Calculated properties

formula; symmetry; case; experiment; theory; remark; result
Ni₄Zr₃Sb₂As₂; I4̄2m; at 600 K; -; r2SCAN meta-GGA; -; "lattice thermal conductivity (a) 3.5 W/(m K); lattice thermal conductivity (b) 3.5 W/(m K); lattice thermal conductivity (c) 3.4 W/(m K)"
SiBCNH₃Cl₅; P2₁/m; -; -; HSE06 hybrid DFT; -; "theoretical least direct gap 6.49 eV; theoretical band gap with spin-orbit coupling 6.28 eV"
H₂HgF₄; C2/m; at 1.5 GPa; -; optB88-vdW; -; lowest optical phonon at the zone centre (negative if imaginary) 103.9 cm⁻¹
BaCu3InS4; Ama2; In 3d core level, reference: indium, in space group 139; -; r2SCAN meta-GGA; -; "binding energy from the valence band top 444.76 eV; binding energy shift 0.86 eV; initial state part of the shift 0.05 eV; screening part of the shift 0.81 eV"
Ga₂PbO₄; Ama2; -; -; r2SCAN meta-GGA; -; "electron density of states mass 2.5 m_e; effective density of conduction states at 300 K 9.9e+19 per cm³; distance to the next conduction band 1.02 eV; hole mass 2.6 m_e; hole density of states mass 7.3 m_e; effective density of valence states at 300 K 4.9e+20 per cm³"
MoYN₃; R3c; -; -; r2SCAN meta-GGA; -; "shear modulus 36 GPa; Young's modulus 100 GPa"
ordered Mg₀.₅Cd₀.₅Se; P4̄m2; indium-for-cadmium substitution (InCd), in the growth that favours it most; -; r²SCAN+rVV10 with HSE06 band edges; further charges may be stable; formation energy with Fermi level in mid gap -0.27 eV
L10 FePt; -; -; net moment = 1.7 μB/atom; GAM; not the ground state; net magnetic moment 0.00 μB/atom